According to r²SCAN, GaAlCaSe₄ [Ama2] has an E_form of -1.3 eV/atom.
At the r²SCAN+rVV10 shifted to the HSE06 gap level, ThNaKCl₆ [P3̄1c] shows a threshold energy for direct absorption of 1 per micrometer of 6.79 eV, a calculated absorption onset energy minus bandgap of 0.03 eV, a threshold energy for direct absorption of 10 per micrometer of 6.94 eV, a direct absorption coefficient at 589 nm of 0.00 per μm and an ideal solar cell efficiency for a 0.5 μm thick absorber with direct absorption only of 0.0 %.
According to r²SCAN+rVV10, Ga₂AuAgTe₄ [I4̄] (temp. 300 K) has a phononic part of the thermal conductivity of 0.56 W/m-K, a lattice contribution to thermal conductivity in the isotopically pure limit of 0.56 W/m-K, a polycrystalline lattice thermal conductivity (100 nm grain size) of 0.46 W/m-K, a lattice component of thermal diffusivity of 0.41 mm²/s, a CV of 1.34 MJ/(m³ K) and a mode-heat-capacity-weighted average anharmonic linewidth as a percentage of frequency of 6.5.
At the r²SCAN level, Sn₂GaNaF₈ [P1̄] shows an electron effective mass along a direction 4° from the reciprocal axis c* of 0.41 m₀, an electron mass 12° off the a-axis of 2.7 m₀ and an effective mass of electrons at an angle of 8° to the crystallographic b axis of 4.0 m₀.
According to r²SCAN, GaPd₈Ge₂ [C2/m] has a Drude plasma frequency of 4.74 eV, a vF,rms of 5.70 ×10⁵ m/s, an interconnect figure of merit ρλ of 13.1 ×10⁻¹⁶ Ω m², a plasma frequency along the direction where it is lowest of 4.13 eV, a maximum plasma frequency of 5.26 eV and a ρλ along the most favorable axis of 11.2 ×10⁻¹⁶ Ω m².
Experimentally, GeO2 (P42/mnm) has a formation enthalpy of -580.1 kJ/mol (298.15 K). At the r²SCAN level, rutile germanium dioxide (ISPIN = 1) shows an E_form of -1.8 eV/atom.
At the r²SCAN+rVV10 level, Ni2VTeSe2 [P21/m] shows an occupation n_3d per Ni atom of 8.8, a centroid of the occupied Ni 3d PDOS (EF = 0) of -2.03 eV, an occupation n_3d per V atom of 3.9, a centroid of the occupied V 3d PDOS (EF = 0) of -2.12 eV, an occupation n_5s per Te atom of 1.8 and a centroid of the occupied Te 5s PDOS (EF = 0) of -11.66 eV.
At the r²SCAN+rVV10 level, Ba2GaN [Pnma] shows an ε2^inter(3 eV) of 5.8 and an ε2^inter(5 eV) of 4.5.
According to r²SCAN+rVV10, HgPbNa₂Cl₆ [R3] has an avg. Bader charge (Na) of 0.88 e, an avg. Bader charge (Pb) of 1.34 e, an avg. Bader charge (Hg) of 0.98 e and an avg. Bader charge (Cl) of -0.68 e.
According to GGA-PBEsol, NbTaAu₂Ag₄Se₃S₅ [Pm] has a K0 of 31 GPa.
According to r²SCAN+rVV10, Hf2TiS3Se3 [R3] has a softest optical mode frequency at q = 0 (negative if unstable) of 59.37 1/cm.
At the r²SCAN+rVV10 level, trigonal strontium metaantimonate (101̄1) covered by titanium dioxide (101) [I4₁/amd] shows a work of separation per unit area of 1.89 J m-2, a shortest nearest-neighbor distance across the interface of 1.94 angstrom and an interface dipole of 0.518 eV.
At the r²SCAN+rVV10 level, RuAgRb₂Br₆ [C2/m] shows an occupation n_4p per Br atom of 5.5 and an occupied Br 4p band centre relative to the VBM of -2.88 eV.
At the r²SCAN+rVV10 and r²SCAN level, Sr6Sb2AsP [P21/c] shows a strongest IR peak position of 240 1/cm, a band strength A of the most intense IR absorption of 418 km/mol, a combined IR intensity of all vibrational modes of 2801 km/mol and a highest polar LO phonon frequency of 268 1/cm.
At the r²SCAN level, Cs2AlF5 [Pmn21] shows an avg. Bader charge (Cs) of 0.93 e, an avg. Bader charge (Al) of 2.63 e and an avg. Bader charge (F) of -0.90 e.
According to r²SCAN+U+rVV10, KCoScCl6 [C2] has a Curie–Weiss θ of -1.3 K.
According to r²SCAN, Al₄GeO₈ [C2/m] (remark: without LO-TO splitting) has an ω_max(Γ) of 910 1/cm.
At the r²SCAN+rVV10 level, Al₂Mg₂Se₄S [P3̄m1] shows a Vzz(Mg) of 0.038 ×10²¹ V/m², an electric field gradient asymmetry η at the magnesium nucleus of 0.00, a magnitude of the Mg quadrupole coupling constant of 0.182 MHz, a highest nuclear quadrupole resonance frequency of magnesium of 0.055 MHz, a Vzz(Al) of -2.32 ×10²¹ V/m² and an electric field gradient asymmetry η at the aluminum nucleus of 0.00.
At the r²SCAN+rVV10 level, amorphous Zn42Ga30Sn28 oxide (remark: a learned potential made the glass) shows a density of 5.80 g/cm³.
At the r²SCAN level, AlBiBaS₄ [C2/m] shows an E_form of -1.3 eV/atom.
According to r²SCAN, Ga₂TaTi₃N₂ [P3m1] has an E_form of -1.2 eV/atom.
According to r²SCAN and r²SCAN+rVV10, Sr₂GeSe₂S₂ [Ama2] (remark: signs depend on the cell's orientation) has an electronic contribution to the electro-optic coefficient r13 of -2.28 pm/V, an electronic contribution to the electro-optic coefficient r42 of 2.47 pm/V, an electronic contribution to the electro-optic coefficient r51 of -2.28 pm/V, an electronic contribution to the electro-optic coefficient r23 of 2.74 pm/V and an electronic contribution to the electro-optic coefficient r33 of 0.83 pm/V.
At the r²SCAN+U and HSE06 level, MoSnInO₆ [P4₂nm] shows a maximum thickness-shear-mode (TSM) coupling coefficient k² of 0.1 %, a highest transverse thin-film piezoelectric coefficient e31,f of 0.22 C/m2 and an energy harvesting figure of merit in the optimum orientation of 0.2 GPa.
According to r²SCAN+rVV10, Sn₄BiTeSe₂ [P2/m] has a lightness in the CIE L*a*b* color space of 88, a CIELAB a* of 0.00, a CIELAB yellow-blue coordinate b* of -1 and a chroma C* of 1.